We ran r2SCAN+U ΔSCF, scaled to measurement on SrCa2O3 in P-3m1, #164 and found that its estimated energy of Ce³⁺'s lowest 4f-5d absorption is 2.42 eV.

When Ca10Ac5P4NI20 in P1, #1 (site: Ac5) is calculated with PBEsol ΔSCF, scaled to measurement, the estimated energy of Ce³⁺'s lowest 4f-5d absorption is 2.70 eV.

When ordered Sr0.5Ca0.5O in P4/mmm, #123 is calculated with PBEsol ΔSCF, scaled to measurement, the estimated energy of Ce³⁺'s lowest 4f-5d absorption is 2.72 eV.

We ran r2SCAN+U ΔSCF, scaled to measurement on dmitryivanovite (monocalcium aluminate) and found that its estimated energy of Ce³⁺'s lowest 4f-5d absorption is 3.62 eV.

We ran r2SCAN+U ΔSCF, scaled to measurement on Sr2LaAlO5 in C2 and found that its estimated energy of Ce³⁺'s lowest 4f-5d absorption is 2.73 eV.

When Li4Sr3Si2N6 in C2/m, #12 (site: Sr1) is calculated with PBEsol ΔSCF, scaled to measurement, the estimated energy of Ce³⁺'s lowest 4f-5d absorption is 2.55 eV.

When Cs2RbYCl6 in Fm-3m, #225 is calculated with r2SCAN+U ΔSCF, scaled to measurement, the estimated energy of Ce³⁺'s lowest 4f-5d absorption is 3.66 eV.